Formula, Symmetry, Case, Method, Remark, Result, experimental value
Co2 Sn13, #2, -, r2SCAN, -, resistivity times mean free path along worst axis 57.9 ×10⁻¹⁶ Ω m², -
Ca1 Pt5 Sb2, #71, -, r2SCAN, -, quadrupole coupling size (Sb) 224 MHz; highest NQR line (Sb) 66.6 MHz, -
Be1 Mg1 O2, #33, "Tb_Mg, growth conditions giving the lowest defect formation energy", r²SCAN with HSE06 band edges, further charges may be stable, formation energy with Fermi level at valence band top (charge +1) -3.26 eV; formation energy with Fermi level at valence band top (charge 0) 2.66 eV, -
ZrTe5, Cm, -, HSE06, -, calculated band gap 0.59 eV, "ZrTe5 (Cmcm): band gap 0.04 eV (255 K, ARPES)"
Cr1 O8 V1 W2, #12, -, r²SCAN+U, -, density 7.67 g/cm³; energy above competing phases -2 meV/atom, -
Al1 Ca2 Ga3 Ir4, #115, -, r2SCAN, -, reflectance (450 nm) 58 %; reflectance (550 nm) 57 %; reflectance (633 nm) 57 %; reflectance (650 nm) 57 %, -
Co1 La5 Zn2, #55, -, r2SCAN, -, mean Bader charge (La) 0.94 e; mean Bader charge (Co) -1.76 e; mean Bader charge (Zn) -1.46 e, -
Au8 Mg2 Sn1, #71, -, r2SCAN, -, absorption of a small sphere in water (400 to 700 nm) 19 μm²/μm³; absorption of a small sphere in water (700 to 1350 nm) 3.1 μm²/μm³, -
Cs1 I1 Mn1 O6, #149, -, r²SCAN + spin-orbit coupling, -, magnetic anisotropy constant 0.069 MJ/m³; magnetic anisotropy energy 0.065 meV per magnetic atom, -
Ac1 F12 K2 Zn3, #166, -, HSE06, -, calculated gap of one spin 7.64 eV, -
Ni2 Si2 Ta1, #139, -, WC, -, density of states within about 0.2 eV of the Fermi level 0.499 states/eV per atom, -
La2 Ni2 Y1, #127, -, r2SCAN, -, interband ε2 (3 eV) 13; interband ε2 (5 eV) 4.4, -
C15 NaAu2, -, -, r2SCAN, -, electron phonon coupling lambda 0.30; three lowest branches share of lambda 41 %; superconducting temperature 0.00 K; superconducting temperature anisotropic 0.00 K; Sommerfeld coefficient with phonon enhancement 2.2 mJ/(K² mol of formula units); states of both spins at Fermi level 0.24 per eV per atom, -
Ca3 O1 Si1, #62, B_Si, r²SCAN with HSE06 band edges, -, zero phonon line (electron capture at charge 0) 0.44 eV; relaxation energy (electron capture at charge 0) 0.21 eV; mean phonon energy (electron capture at charge 0) 33 meV; lower bound on the Huang Rhys factor (electron capture at charge 0) 6.4; classical barrier to nonradiative capture (electron capture at charge 0) 0.06 eV, -
Pt1 Rh8 Y3, #166, -, r2SCAN, -, unscreened plasma energy of free electrons 3.93 eV; least unscreened plasma energy over polarisations 3.36 eV; lowest plasmon 10.17 eV; plasmonic quality −ε1/ε2 at 633 nm 0.46; sunlight absorbed by an opaque piece 33 %; daylight through a 10 nm film 19 %, -
Ga1 Nb2 Rh1, #47, -, r2SCAN, -, "electrons per atom (filled shells, Nb 4d) 4.2; band centre from the Fermi level (filled shells, Nb 4d) -2.41 eV; electrons per atom (filled shells, Rh 4d) 8.2; band centre from the Fermi level (filled shells, Rh 4d) -3.13 eV; electrons per atom (filled shells, Ga 4s) 1.0; band centre from the Fermi level (filled shells, Ga 4s) -7.37 eV", -